First-principles data

VPt in P4/mmm, -2% uniaxial strain along [001] by MEAM (force field) → V/N 13.7 Å³ per atom [experiment: unstrained VPt (P4/mmm): volume = 14.08 Å³/atom (diffraction)]
Nb7Pd4Pt12Au4 in Cm by r²SCAN → V/N 16.0 Å³ per atom
ScIr2Zn in P4/mmm by r²SCAN → V/N 15.0 Å³ per atom
MnFeGa in I4mm by r²SCAN → V/N 13.3 Å³ per atom
RbKGeSe2S in C2/m by r2SCAN+rVV10 → V/N 31.1 Å³ per atom
ordered Mg0.4Cd0.6S in Imm2, -1% (100) biaxial strain by r²SCAN → V/N 24.0 Å³ per atom
Ag2HPS4 in P1 by r²SCAN → V/N 19.9 Å³ per atom
Ag4Hg2Si2Te5Se3 in P1 by r2SCANh+SOC → V/N 29.3 Å³ per atom
CaGaAlTe4 in P4/nbm by PET-OMat-S+D3(BJ) (machine-learned potential) → V/N 30.1 Å³ per atom
Cu3AuGe in Cmcm by r²SCAN → V/N 13.8 Å³ per atom
Zr0.879Sn0.121Se2 in P-3m1, randomly mixed alloy by r2SCAN+rVV10 → V/N 25.8 Å³ per atom
SrCu2GeSb2 in P-3m1 by HSE06 → V/N 22.9 Å³ per atom